compound	symmetry	system	theory	calculated E_gap [eV]	observed
In7P6Sb	R3m, #160	strained +1.5% in shear between [1-100] and [11-20]	PBE0+SOC	0.38	-
Mo3YBa4O12	Immm, #71	-	r²SCAN+U	1.07	-
Ag3Au2Y3	P-62m, #189	under uniaxial strain of +3% in the [11-20] direction	MS-PBEl	0.00	-
Sn5Se4	P21/c	-	DFT-HSE06	0.35	-
NbTa2Te4Se2	P3m1, #156	-	DFT-HSE06	0.00	-
PtCo2K2O6	C2/m, #12	-	r²SCAN+U	2.58	-
InGaFe	Pmmm, #47	spin polarisation off	WC	0.00	-
AgGaO2	R3m	-	DFT-r2SCAN	0.86	AgGaO2 (R-3m): optical gap 2.4 eV (powder, optical onset)